DFT results

Q: What does rev-vdW-DF2 give for TiMo2TaSe8 in P-6m2?
A: The volume per atom is 21.3 Å^3/atom.

Q: What does bond-order (force field) give for Cd2Zn5Te7 in R3m?
A: The volume per atom is 29.1 Å^3/atom.

Q: What does DFT (PBEsol) give for PbGe$_{3}$C$_{2}$ in P3m1?
A: The volume per atom is 17.7 Å^3/atom.

Task: estimate the DFT (PBEsol) result for AlGa$_{3}$Ta$_{4}$ in Pmm2 (ε_[001] = +0.5%, uniaxial).
Answer: volume per atom 16.1 Å^3/atom

Q: What does DFT (PBEsol) give for Ru$_{3}$Mo$_{2}$W$_{3}$ in Pm?
A: The volume per atom is 14.9 Å^3/atom.

Q: What does r2SCAN meta-GGA give for In$_{5}$PdSc$_{6}$ in Cmmm?
A: The volume per atom is 21.5 Å^3/atom.

Task: estimate the r2SCAN meta-GGA result for Sn$_{2}$GaSr$_{2}$ in C2/m.
Answer: volume per atom 30.4 Å^3/atom

Q: What does MACE-MPA-0 (machine-learned potential) give for InSb-IV in Cmcm (remark: doubtful: it relaxed to a cell whose proportions differ from the given one's by over 8%)?
A: The volume per atom is 29.4 Å^3/atom.
Experimentally, InSb (F-43m) has a volume of 34.12 Å³/atom (diffraction).

Q: What does DFT (PBEsol) give for CuNi$_{2}$Ru in R3m?
A: The volume per atom is 11.5 Å^3/atom.

Q: What does EAM (force field) give for NiPd$_{3}$Co$_{2}$ in C2/m?
A: The volume per atom is 13.2 Å^3/atom.

Q: What does r2SCAN meta-GGA give for Bi$_{2}$Sr$_{2}$O$_{5}$ in P2$_{1}$/c?
A: The volume per atom is 17.2 Å^3/atom.

Task: estimate the r2SCAN+rVV10 result for K2HfSe3 in C2/m.
Answer: volume per atom 27.8 Å^3/atom

Q: What does rVV10 give for zirconium trisulfide in P2$_{1}$/m (ε_[100] = +2%, uniaxial)?
A: The volume per atom is 21.7 Å^3/atom.

Q: What does PET-OMat-S (machine-learned potential) give for Al$_{3}$In$_{5}$As$_{4}$Sb$_{4}$ in R3m?
A: The volume per atom is 30.6 Å^3/atom.

Task: estimate the r2SCAN meta-GGA result for Cu6FeSnS8 in F-43m.
Answer: volume per atom 18.4 Å^3/atom

Q: What does r2SCAN meta-GGA give for NiCo$_{2}$Fe$_{5}$ in R3m?
A: The volume per atom is 11.5 Å^3/atom.

Task: estimate the r2SCAN meta-GGA result for Ru$_{2}$LaSi in Cmcm.
Answer: volume per atom 19.0 Å^3/atom

Q: What does r2SCAN meta-GGA give for niobium tetrafluoride in I4/mmm?
A: The volume per atom is 13.6 Å^3/atom.

Q: What does r2SCAN+SOC give for AuAl in P4/nmm?
A: The volume per atom is 16.6 Å^3/atom.

Task: estimate the r2SCAN+rVV10 result for Ba$_{2}$N$_{2}$Se in C2/c.
Answer: volume per atom 25.5 Å^3/atom

Task: estimate the r2SCAN meta-GGA result for SmPS$_{4}$ in I4$_{1}$/acd.
Answer: volume per atom 23.7 Å^3/atom
When it is measured, the volume is 23.26 Å³/atom (diffraction).

Task: estimate the r2SCAN+D4 result for Ba3In2As3P in C2.
Answer: volume per atom 31.7 Å^3/atom

Task: estimate the PBEsol+D3 result for Sr2AuN in R-3m.
Answer: volume per atom 22.7 Å^3/atom
Experimentally, Sr2AuN (Cmcm) has a volume of 23.61 Å³/atom (diffraction).

Task: estimate the rev-vdW-DF2 result for Sb$_{4}$Te$_{2}$S in R$\bar{3}$m.
Answer: volume per atom 30.2 Å^3/atom